Calculations on NaCl-type scandium arsenide with r²SCAN yield a formation energy from the elements of -1.59 eV atom⁻¹. When it is measured, the formation enthalpy is -268 kJ/mol (298 K, thermochemical tables). Calculations on CoO₃Pt in Fddd with r²SCAN+U yield a ρ of 8.82 g cm⁻³ and a formation energy with respect to competing phases of 182 meV/atom. With r²SCAN, we obtain for MgRhSi in Pnma an average C_abs/V of a small sphere in water (λ = 700–1350 nm) of 5.8 μm² per μm³ and an average C_abs/V of a small sphere in water (λ = 400–700 nm) of 19.0 μm² per μm³. Calculations on CuGeLa₃S₇ in P6₃ with r²SCAN yield a formation energy from the elements of -1.80 eV atom⁻¹. With r²SCAN+rVV10, we obtain for ZrO₂ (zirconium dioxide) in Pnma a net magnetic moment μ of 0.00 Bohr magnetons per atom. With r²SCAN, we obtain for LiPd₇ in Fm3̄m a net magnetic moment μ of 0.30 Bohr magnetons per atom. With r²SCAN+rVV10, we obtain for O₄PdU in I4/mmm (no spin) a ρ of 8.71 g cm⁻³, a cohesion energy of 5.86 eV atom⁻¹ and a total density of states (TDOS) at E_F of 0.223 per eV per atom. Calculations on CsTa(BO3)2 in R3m with r²SCAN yield a formation energy from the elements of -2.74 eV atom⁻¹. Calculations on L10 PtZn in P4/mmm with r²SCAN yield a ρ of 15.29 g cm⁻³, a formation energy with respect to competing phases of -79 meV/atom, a cohesion energy of 4.21 eV atom⁻¹ and a total density of states (TDOS) at E_F of 0.21 per eV per atom. Calculations on BeInO₄P in Pna2₁ with r²SCAN+rVV10, for one domain at 0 K yield an unsigned longitudinal piezoelectric modulus d in the c direction of 7.4 pC/N. Calculations on Al₂F₉Ga in P3̄m1 with SevenNet-0 (machine-learned potential) yield a modulus of rigidity (Hill average) of 62.91 GPa, a Hill Young's modulus E_H of 159.5 GPa, a maximum phonon frequency at Γ (simulation cell) of 714.5 cm^-1, a ν_H of 0.267, an aggregate compressional wave velocity V_P of 7.847 km s⁻¹ and a speed of sound (shear waves, polycrystal) of 4.422 km s⁻¹. With HSE06, we obtain for F₆HfSr in Fm3̄m an average volume per atom of 21.7 Å3/atom. In the lab, F6HfSr (P21/c) shows a volume of 15.94 Å³/atom (293 K, diffraction). With r²SCAN, we obtain for BaAl2S4 in Fddd a net magnetic moment μ of 0.00 Bohr magnetons per atom. Calculations on B2 MgSc in Pm3̄m with GGA-PBEsol yield a resistivity ρ at 300 K of 26.7 μΩ cm. Calculations on MnWO₄ (manganese(II) tungstate) in I4₁/a with r²SCAN+U yield a computed bandgap of 3.16 eV. Calculations on KO₈S₂V in R3̄ with r²SCAN+U yield a ρ of 2.97 g cm⁻³ and a formation energy with respect to competing phases of -40 meV/atom.